{"formula": "Ni₂Se₃S", "sg": "C2/m, monoclinic", "case": "+1.5% biaxial strain parallel to (010)", "xc": "r²SCAN+D3(BJ)", "atomic volume [Å³ per atom]": 17.6}
{"formula": "Cd₃FeCu₂O₆", "sg": "C2/m, monoclinic", "xc": "HSE", "remark": "doubtful", "atomic volume [Å³ per atom]": 11.8}
{"formula": "C₇H₇ClN₂S", "sg": "P-1, triclinic", "case": "pressure: 2 GPa", "xc": "rVV10", "atomic volume [Å³ per atom]": 10.1, "expt.": "C7H7ClN2S (P-1) at ambient pressure: volume = 11.51 Å³/atom (100 K, diffraction)"}
{"formula": "LaYMg₄", "sg": "F-43m, cubic", "xc": "r²SCAN", "atomic volume [Å³ per atom]": 27.1}
{"formula": "Rb₃Cu₂HgF₉", "sg": "C2, monoclinic", "xc": "r²SCAN+U", "atomic volume [Å³ per atom]": 15.3}
{"formula": "V₃Cu", "sg": "Cmmm, orthorhombic", "case": "pressure: 5 GPa", "xc": "r²SCAN", "atomic volume [Å³ per atom]": 12.4}
{"formula": "HfTiSe3", "sg": "R3m", "xc": "r²SCAN+rVV10", "atomic volume [Å³ per atom]": 22.1}
{"formula": "Na2Pb3CeSe6", "sg": "C2/m", "xc": "r²SCAN+rVV10", "atomic volume [Å³ per atom]": 27.4}
{"formula": "ScPtGa", "sg": "P-62m, hexagonal", "xc": "r²SCAN", "atomic volume [Å³ per atom]": 17.2}
{"formula": "Y₄HfN₅", "sg": "I4/m, tetragonal", "xc": "r²SCAN", "atomic volume [Å³ per atom]": 13.9}
{"formula": "TaMo₈", "sg": "I4/mmm, tetragonal", "xc": "HSE", "atomic volume [Å³ per atom]": 15.7}
{"formula": "ScAu₂", "sg": "I4/mmm, tetragonal", "xc": "r²SCANh", "atomic volume [Å³ per atom]": 18.2}